Calculated properties

## TaPt [P4/nmm]
PBEsol results
atomic volume: 16.4 Å^3/atom

## Mg₂CdHgTe₄ [Pm, No. 6]
r2SCAN results
atomic volume: 34.8 Å^3/atom

## HgZnBeTe₃ [Pmn2₁, No. 31]
r2SCAN+rVV10 results
atomic volume: 28.0 Å^3/atom

## HgZn2CdTe4 [Pm]
revPBE0 results
atomic volume: 32.6 Å^3/atom

## hexagonal zirconium monoxide
r2SCAN results
atomic volume: 12.9 Å^3/atom
measured: ZrO (Fm-3m): volume = 12.33 Å³/atom (diffraction)

## KAu2PO4 [I-42m]
MACE-MPA-0 (machine-learned potential) results
atomic volume: 15.9 Å^3/atom

## Sc₂Zr₃Te₆ [P3̄1m, No. 162]
r2SCAN+rVV10 results
atomic volume: 26.7 Å^3/atom

## barium monoferrite (BaFe₂S₄) [I4/m, No. 87]
r2SCAN results
atomic volume: 23.0 Å^3/atom

## ordered Hg₀.₂₅Cd₀.₇₅ [P6₃/mmc, No. 194]
r2SCAN results
atomic volume: 22.4 Å^3/atom

## AuNb₂Te₄ [P3m1, No. 156]
r2SCAN+rVV10 results
atomic volume: 25.9 Å^3/atom

## CuZn₂Ga [P4/mmm, No. 123]
WC results
atomic volume: 14.2 Å^3/atom

## half-Heusler HfIrSb
PBEsol results
atomic volume: 20.5 Å^3/atom

## SrCa₅P₃At₃ [Cm, No. 8]
PET-MAD-S 1.6 (machine-learned potential) results
atomic volume: 32.2 Å^3/atom

## MgBO₂F [P2₁/c, No. 14]
r2SCAN results
atomic volume: 8.7 Å^3/atom

## Hg₄PoS₃ [P4̄3m, No. 215]
r2SCAN+rVV10 results
atomic volume: 28.4 Å^3/atom

## ordered Ge₀.₈₇₅Si₀.₁₂₅ [P4̄m2, No. 115]
PBEsol results
atomic volume: 22.6 Å^3/atom

## Sr₂Pd₄ZnAs₃ [P4̄m2, No. 115]
r2SCAN results
atomic volume: 19.7 Å^3/atom

## FeCuSn₄ [I4/mcm, No. 140]
r2SCAN results
atomic volume: 20.2 Å^3/atom

## antiperovskite Co₃AlC
r2SCAN results
atomic volume: 10.3 Å^3/atom

## Ti₃Pt₅ [Fmmm, No. 69]
r2SCAN results
atomic volume: 15.3 Å^3/atom
measured: Ti3Pt5 (Ibam): volume = 15.21 Å³/atom (diffraction)

## VFeGaC [P3̄m1, No. 164]
MACE-MPA-0 (machine-learned potential) results
atomic volume: 11.4 Å^3/atom

## BeCdGe₂P₄ [I4̄, No. 82]
HSE06 results
atomic volume: 19.9 Å^3/atom

## Au2Hf2O5 [P2/m]
r2SCAN results
atomic volume: 14.1 Å^3/atom

## NaBiTe₂ [R3̄m, No. 166]
LDA results
atomic volume: 31.2 Å^3/atom